monoclinic CuF₂ by r2SCAN => ΔHf -1.83 eV atom⁻¹; vs experiment: formation enthalpy = -549.2 kJ/mol, or -1.897 eV/atom (298 K)
GaLaO₃ [Imma], uniaxial strain ε = -0.75% along [001] by HSE06 => computed direct gap Eg,dir 5.080 eV; vs experiment: unstrained GaLaO3 (Pnma): band gap = 4.4 eV
Na5(CN2)2(N3) [P-1] by r2SCAN+rVV10 => mean atomic volume 14.9 Å3/atom
Tm₂BaO₄ [Fd3̄m] by r2SCAN+rVV10 (remark: 4f moments left out) => net spin moment 0.00 μB/atom
AlB2-type ZrB₂ by vdW-DF-cx => N(E) within ~0.2 eV of EF 0.103 states/eV per atom, Drude ħω_p (rms average over x, y and z) 4.388 eV, intraband plasma energy for polarisation parallel to the basal plane 4.454 eV, c-axis unscreened plasma energy 4.253 eV, orientationally averaged ρλ figure of merit 23.18 10⁻¹⁶ Ω m², basal-plane ρλ 22.41 10⁻¹⁶ Ω m²
silver-doped SnSe with a dopant concentration of 10^19.7 cm⁻³, grown at 700 °C and anion share 0.9 by VASP (PBEsol with hybrid band edges) => log10 hole carrier concentration (cm-3) 19.81, log10 of the compensating charge concentration in cm⁻³ 17.83, common logarithm of the solubility per cubic centimeter 19.58, supersaturation Δμ 0.0322 eV
InCoBa₂O₅ [Imma] by r2SCAN+U => crystal density 6.21 g/cc, signed distance to the hull of all other phases (positive above) -50 meV/atom
BaMgPb [P4/nmm] by r2SCAN with spin-orbit coupling => E_inv (r2SCAN, negative for inverted bands) -0.06 eV
Cr₃BiSe₆ [C2/m], element: Cr by r2SCAN+U+V (U and V by linear response) => maximum atomic moment m_max within r²SCAN+U+V 3.35 μB
Cs2NaTiF6 [C2/m] by r2SCAN+U => mean atomic volume 17.5 Å3/atom; vs experiment: Cs2NaTiF6 (P-3m1): volume = 17.47 Å³/atom (diffraction)
CuBr, doped with 10^17 cm⁻³ S, grown at 350 °C with anion share 0.4 and 10^0 bar of hydrogen by VASP (PBEsol with hybrid band edges) (remark: hydrogen from H2 or its compound with the anion, whichever gives it the lower chemical potential) => log10 hole carrier concentration (cm-3) 15.76, log10 of the compensating charge concentration in cm⁻³ 20.02, common logarithm of the solubility per cubic centimeter 20.36, supersaturation Δμ -0.577 eV
3C-SiC, uniaxial strain ε = -1.2% along [110] by PET-MAD-S 1.6 (machine-learned potential) => orientation-averaged phonon thermal conductivity at 300 K 489.4 W m-1 K-1, orientation-averaged phonon thermal conductivity at 300 K for isotopically pure material 560.6 W m-1 K-1; vs experiment: unstrained SiC (β (3C), F-43m): thermal conductivity = 490 W/(m K) (single crystal, 300 K)
LuSiH₄Cl₃ [R3̄] by r2SCAN+rVV10 => computed lowest direct bandgap 5.43 eV
PdGeO₃ [Pmma] by derived from perturbation theory for the dielectric response (r2SCAN) => in-plane birefringence Δn 0.309
BaRe2P2 [I4/mmm] by r2SCAN, for the best-conducting or the mean polarisation => lowest plasmon energy for the electric field along the most conductive direction or averaged over directions 8.07 eV
Ru2Al3 [I4/mmm] by r2SCAN => current spin polarization P (majority minus minority) 0.0 %, min. plasma freq. over all directions 3.05 eV, largest principal plasma frequency 4.94 eV, ρλ product 16.9 10⁻¹⁶ Ω m², resistivity–mean free path product along the most favorable axis 13.8 10⁻¹⁶ Ω m², ρ × λ (worst-case axis) 31.5 10⁻¹⁶ Ω m²
Sc₂O₃ [Fddd] by PBE => crystal density 3.53 g/cc, cohesive energy Ec 6.92 eV atom⁻¹; vs experiment: Sc2O3 (Ia-3): density = 3.864 g/cm³ (powder, given as specific gravity), cohesive energy = 7.03 eV per atom (with the zero-point motion left in, extrapolated to 0 K, from enthalpies of formation and atomisation)
MoSi₂P₄ [P6₃/mmc], gap: G0W0, wavelength: 808, thickness: 500 by an independent-particle absorption spectrum (r2SCAN, shifted to G0W0's gap) => computed absorption onset relative to the band gap 0.02 eV, optical constant n at 808 nm 3.62, 808 nm birefringence 0.402
AlHTe [P2₁3] by HSE06 => computed band gap 3.62 eV
VHf₂CN₂ [P3m1] by PET-OMat-S (machine-learned potential) => K0 240 GPa
Al₉Ir₂Ba [P6/mmm] by r2SCAN => net spin moment 0.00 μB/atom
Bi₂Si₆O₁₅ [P6₃/m] by r2SCAN+rVV10 => energy gain upon hole self-trapping 0.60 eV, single-particle level of the hole polaron measured from the VBM 2.13 eV
3C-AlN by GW (G₀W₀@PBE) => computed direct gap Eg,dir 5.768 eV; vs experiment: AlN (F-43m): smallest direct gap = 5.93 eV (film, spectroscopic ellipsometry)
NiAs-type SnIr by PET-OMat-S (machine-learned potential) => mean atomic volume 19.9 Å3/atom; vs experiment: volume = 19.05 Å³/atom (diffraction)